First-principles data

| compound | space group | case | experiment | functional | remark | cell volume per atom [Å³/atom] |
|---|---|---|---|---|---|---|
| Ba4Os6O18Cl | I23 | - | - | r2SCAN | - | 14.3 |
| (GaxY1−x)2Se3 (x = 0.75) | Cc | randomly substituted solid solution | - | r2SCAN | The cell didn't keep the structure that is given, since its atoms moved up to 1.9 Å from their sites, so its values are those of a distorted form | 27.3 |
| BTeF | Amm2 | - | - | PBEsol+D3(BJ) | doubtful: it relaxed to a cell whose proportions differ from the given one's by over 8% | 22.1 |
| YxGd1−xTiO3 (x = 0.25) | Pnma | randomly substituted solid solution | - | r2SCAN+U | - | 11.8 |
| ordered Rb0.5K0.5Sr0.75Ca0.25As | Fmm2 | - | - | MACE-MPA-0+D3(BJ) (machine-learned potential) | - | 35.4 |
| BiMg2VO6 | Pnma | - | - | PBEsol | - | 13.2 |
| Pt5PdV2 | Pbam | - | - | r2SCAN | - | 14.8 |
| AlLa2Se | Cmcm | - | - | r2SCAN+rVV10 | - | 29.2 |
| GaPdCr6 | Pm-3 | - | - | MACE-MPA-0 (machine-learned potential) | - | 12.4 |
| Ir3Ge2 | P-3m1 | - | - | PBEsol | - | 15.2 |
| Ir16O48N | R32 | no spin | - | r2SCAN | - | 10.6 |
| Ca3SiO | Imma | +0.5% uniaxial strain along [010] | unstrained Ca3SiO (Pnma): volume = 20.98 Å³/atom (diffraction) | r2SCAN | - | 21.0 |
| GeAs5 | C2/m | - | - | r2SCAN | - | 19.6 |
| Pd2Ni | I4/mmm | +1% uniaxial strain along [001] | - | PBEsol | - | 13.3 |
| KTl2VCl5 | Immm | - | - | r2SCAN+U+rVV10 | - | 28.6 |
| HgZn3SeTe3 | P3m1 | - | - | PBEsol | - | 28.0 |
| ordered Al0.25In0.125Ga0.625As0.875Sb0.125 | Pm | +1% uniaxial strain along [001] | - | vdW-DF3-opt2 | - | 24.8 |
| Sc3C2 | R-3m | at 10 GPa | - | MACE-MPA-0 (machine-learned potential) | - | 14.8 |
| AlInBaSe4 | P4/nbm | - | - | r2SCAN+rVV10 | - | 30.6 |
| MnKTe2 | I-4m2 | - | - | r2SCAN | - | 33.6 |
| VMgO2 | C2/m | - | - | HSE06 | - | 9.6 |
| copper germanium sulfide (Cu2GeS3) | Imm2 | - | - | HSE06 | - | 18.6 |
| Co4TaCa2Si3 | P-4m2 | - | - | HSE06 | - | 15.2 |
| TiGa7 | Fm-3m | -0.5% biaxial strain in the (001) plane | - | r2SCAN | - | 16.5 |
| NiPtSe4 | P2/m | - | - | rVV10 | - | 20.4 |
| ReBa2H7 | Cm | +1.6% biaxial strain in the (001) plane | - | vdW-DF3-opt2 | - | 14.4 |
| MgCd4SeTe4 | Imm2 | - | - | r2SCAN+SOC | - | 33.4 |
| L11 CuPt | R-3m | at 9 GPa | - | MEAM (force field) | - | 13.2 |
| Au7W | Fm-3m | - | - | PBEsol | - | 16.8 |
| PdErLaTe3 | P2_1/m | - | - | r2SCAN+rVV10 | - | 28.6 |
| Ta3SiBi2 | P1 | - | - | r2SCAN+rVV10 | - | 23.1 |
| Ir2ReMo | Cmcm | - | - | r2SCAN | - | 14.5 |